Calculated properties

r2SCAN+U run on Pb2CoTeO6 in P-1 finished: field gradient Vzz (Pb) = 6.49 ×10²¹ V/m², field gradient's asymmetry (Pb) = 0.68, field gradient Vzz (Co) = 8.25 ×10²¹ V/m², field gradient's asymmetry (Co) = 0.13, quadrupole coupling size (Co) = 83.8 MHz, highest NQR line (Co) = 17.9 MHz
DFT-PBEsol run on hexagonal CrSi2, -3.6% uniaxial strain along [0001] finished: lowest optical phonon at the zone centre (negative if imaginary) = 203.6 cm⁻¹, mean lattice thermal conductivity at 300 K = 25.92 W/(m K), lattice thermal conductivity across the c axis at 300 K = 20.54 W/(m K), lattice thermal conductivity along the c axis at 300 K = 36.68 W/(m K), mean lattice thermal conductivity at 300 K with a single isotope of each element = 27.09 W/(m K) [observed: unstrained CrSi2 (P6222): thermal conductivity = 6.28 W/(m K), thermal conductivity = 10.5 W/(m K) (single crystal, in the basal plane, 300 K, less the electrons' part), thermal conductivity = 14.5 W/(m K) (single crystal, along c, 300 K, less the electrons' part)]
r2SCAN+rVV10 run on (11-20)-oriented ZnCdTeSe surface in R3m finished: surface energy = 0.45 J/m2
DFT-r2SCAN run on Ir2CrW in I4/mmm finished: plasma frequency = 5.20 eV, rms Fermi velocity = 4.94 ×10⁵ m/s, resistivity times mean free path = 9.82 ×10⁻¹⁶ Ω m², lowest plasma frequency = 4.55 eV, highest plasma frequency = 5.50 eV, resistivity times mean free path along best axis = 8.77 ×10⁻¹⁶ Ω m²
r2SCAN+rVV10 with HSE06 band edges run on R-3m NaInSe2(10-14) on I4/mmm Cs2HgO2(110) finished: valence offset (film less substrate) = 0.726 eV, conduction offset (film less substrate) = -0.900 eV
DFT-r2SCAN run on Rh4Pd5Si4 in I4/m finished: mean Bader basin volume (Rh) = 15.4 Å³, mean Bader basin volume (Pd) = 15.6 Å³, mean Bader basin volume (Si) = 10.1 Å³
r2SCAN0 run on FeSi-type RuSi finished: calculated least direct gap = 1.63 eV, calculated band gap with spin-orbit coupling = 1.40 eV, density = 8.46 g/cm³, energy above competing phases = -121 meV/atom [observed: band gap = 0.26 eV (electrical transport), density = 8.25 g/cm³ (FeSi type)]
DFT-PBEsol run on Y4Eu4Ba in I4/mmm finished: magnetic moment = 3.34 μB/atom
r2SCAN+rVV10 with HSE06 band edges run on BiAc2Rb3S6 in C2/m, sulfur-site nitrogen, site 8j at 0.23 0.34 0.71 finished: emission width at 300 K (electron capture at charge 0) = 0.48 eV
DFT-r2SCAN run on Sn2Eu2O7 in Fd-3m, at 600 K finished: median free path (heat carriers) = 68 nm, median speed (heat carriers) = 3.4 km/s, median lifetime (heat carriers) = 13 ps
DFT-r2SCAN run on AlGaCo2 in P4/mmm finished: bulk modulus = 201 GPa
WC run on Ni3CoFe6 in P4mm finished: density of states within about 0.4 eV of the Fermi level = 0.915 states/eV per atom, spin polarisation near the Fermi level = -45.42 %, largest spin moment on one atom = 2.639 μB
DFT-HSE06 run on B20 CoSi, cobalt-site antimony, 1 in 16 finished: calculated gap between filled and empty levels = 0.000 eV
r2SCAN+U run on Fe8SiO12 in P21/m finished: mean Bader basin volume (Fe) = 8.7 Å³, mean Bader basin volume (Si) = 2.9 Å³, mean Bader basin volume (O) = 12.5 Å³
DFT-HSE06 run on AuHoGe in P63mc, positive charge carriers (holes) finished: Seebeck coefficient at 900 K (doping 1e+18 per cm³) = -24 μV/K, Seebeck coefficient at 900 K (doping 1e+19 per cm³) = -22 μV/K, Seebeck coefficient at 900 K (doping 1e+20 per cm³) = -8 μV/K
r2SCAN+rVV10 run on ZrTe3(001) [P21/m]/CuFeO2(01-12) [R-3m] interface finished: shortest distance across = 3.09 Å, interface dipole = -0.14 eV
r2SCAN+rVV10 run on CuFr4Sb2Cl12 in C2/m finished: site moments (Cu) = 0.15 μB
DFT-HSE06 run on PtAg3 in I4/mmm, (100) surface, 4.0 Å film (remark: doubtful: it includes the strain energy of another functional's geometry) finished: surface energy = 1.06 J/m2
r2SCAN+rVV10 run on NaCsTe in P4/nmm finished: highest phonon frequency = 188 cm-1, highest longitudinal phonon frequency at gamma = 187 cm-1, mean phonon frequency = 92 cm-1, Debye temperature of the mean phonon frequency = 176 K, widest phonon gap = 33 cm-1, zero point energy = 17.1 meV/atom
r2SCAN+rVV10 shifted to the HSE06 gap run on HgGaAlSe4 in I-4 finished: calculated onset above band gap = 0.04 eV, onset of direct absorption at 10 per μm = 3.00 eV, direct absorption at 589 nm = 0.96 per μm, efficiency of an ideal solar cell 0.5 μm thick by direct absorption = 19.5 %
DFT-r2SCAN run on CuRh3B2 in C2/m finished: states at the Fermi level per eV per atom of its element (Rh 4d) = 0.64, states at the Fermi level per eV per atom of its element (Cu 3d) = 0.20, states at the Fermi level per eV per atom of its element (B 2p) = 0.13
r2SCAN+rVV10 run on TaHf2Te6 in C2/m finished: states at Fermi level with spin-orbit coupling = 0.37 per eV per atom
DFT-r2SCAN run on TaAlO4 in I41/a, at 600 K finished: frequency below which heat is carried (50%) = 80 cm-1, frequency below which heat is carried (90%) = 444 cm-1
r2SCAN+rVV10 run on C11H14ClN3O3S in P-1 finished: distance to the next valence band = 0.44 eV
DFT-r2SCAN run on InS in I4/mmm finished: electron effective mass = 0.34 m_e [observed: InS (orthorhombic, Pnnm): electron mass = 0.4 m_e]
r2SCAN+rVV10 shifted to the HSE06 gap run on La2PbCl8 in C2/m finished: refractive index at 589 nm (at 32° from a) = 2.02, refractive index at 589 nm (at 14° from c) = 2.09, refractive index at 589 nm (along b) = 2.10
DFT-r2SCAN run on Zr2CoLaN4 in Cmcm finished: electrons per atom (filled shells, Zr 4d) = 2.2, band centre from the Fermi level (filled shells, Zr 4d) = -4.02 eV, electrons per atom (filled shells, N 2p) = 4.1, band centre from the Fermi level (filled shells, N 2p) = -4.11 eV
r2SCAN+rVV10 run on Pa2CaSr3P6 in C2/m finished: hole mass (at 12° from a) = 1.6 m_e, hole mass (along b) = 2.2 m_e, hole mass (at 12° from the normal to the ab plane) = 2.7 m_e
DFT-HSE06 run on MnAg3I2Cl6 in C2/m finished: sizes of the largest moments within atomic spheres (Mn) = 3.87 μB, sizes of the largest moments within atomic spheres (I) = 0.30 μB, sizes of the largest moments within atomic spheres (Ag) = 0.27 μB, sizes of the largest moments within atomic spheres (Cl) = 0.11 μB
DFT-r2SCAN run on Sc2CoGaC in P4/mmm finished: magnetic moment = 0.00 μB/atom
r2SCAN+U run on MnK3O3 in P21/c finished: density = 2.89 g/cm³, energy above competing phases = -44 meV/atom
SevenNet-l3i5 (machine-learned potential) run on MgIr3V2 in P4/mmm finished: formation energy = -0.57 eV/atom